First-principles data

rhombohedral PtNiO3 (space group R-3) by DFT (r2SCAN) (remark: without scattering by spins) => aa component of the lattice thermal conductivity tensor at room temperature (BTE with r2SCAN force constants) 29.13 W/m·K, κph(300 K) parallel to b from the Peierls–Boltzmann equation at the r²SCAN level 29.13 W/m·K, r2SCAN BTE lattice thermal conductivity along c at room temperature 19.32 W/m·K, average lattice thermal conductivity κL at room temperature without isotope scattering (Boltzmann transport equation, r2SCAN) 26.22 W/m·K, largest eigenvalue of κ_lat (r2SCAN, phonon BTE, T = 300 K) 29.13 W/m·K
wurtzite zinc telluride (space group P63mc) by DFT (r2SCAN) => aa component of the lattice thermal conductivity tensor at room temperature (BTE with r2SCAN force constants) 15.67 W/m·K, κph(300 K) parallel to b from the Peierls–Boltzmann equation at the r²SCAN level 15.67 W/m·K, r2SCAN BTE lattice thermal conductivity along c at room temperature 16.20 W/m·K, phonon mean-free-path at a normalised accumulated thermal conductivity of 0.5 at room temperature (Peierls–Boltzmann equation, r²SCAN) 286.2 nm, average lattice thermal conductivity κL at room temperature without isotope scattering (Boltzmann transport equation, r2SCAN) 16.42 W/m·K, four-phonon contribution to the total scattering rate of heat-carrying phonons at room temperature (BTE, r2SCAN) 19.3 %; vs expt.: ZnTe (F-43m): thermal conductivity 18 W/(m K) (300 K); ZnTe (cubic, F-43m): thermal conductivity 0.18 W/(cm K), or 18 W/(m K) (300 K)
clinopyroxene ZnCaGe2O6 by DFT (r2SCAN) => aa component of the lattice thermal conductivity tensor at room temperature (BTE with r2SCAN force constants) 3.82 W/m·K, κph(300 K) parallel to b from the Peierls–Boltzmann equation at the r²SCAN level 3.14 W/m·K, r2SCAN BTE lattice thermal conductivity along c at room temperature 5.21 W/m·K, phonon mean-free-path at a normalised accumulated thermal conductivity of 0.5 at room temperature (Peierls–Boltzmann equation, r²SCAN) 23.1 nm, average lattice thermal conductivity κL at room temperature without isotope scattering (Boltzmann transport equation, r2SCAN) 4.19 W/m·K, four-phonon contribution to the total scattering rate of heat-carrying phonons at room temperature (BTE, r2SCAN) 7.5 %
monoclinic Ga2ZnGeN4 (space group Pc) by DFT (r2SCAN) => aa component of the lattice thermal conductivity tensor at room temperature (BTE with r2SCAN force constants) 86.97 W/m·K, κph(300 K) parallel to b from the Peierls–Boltzmann equation at the r²SCAN level 87.66 W/m·K, r2SCAN BTE lattice thermal conductivity along c at room temperature 97.36 W/m·K, phonon mean-free-path at a normalised accumulated thermal conductivity of 0.5 at room temperature (Peierls–Boltzmann equation, r²SCAN) 566.0 nm, average lattice thermal conductivity κL at room temperature without isotope scattering (Boltzmann transport equation, r2SCAN) 98.77 W/m·K, four-phonon contribution to the total scattering rate of heat-carrying phonons at room temperature (BTE, r2SCAN) 3.6 %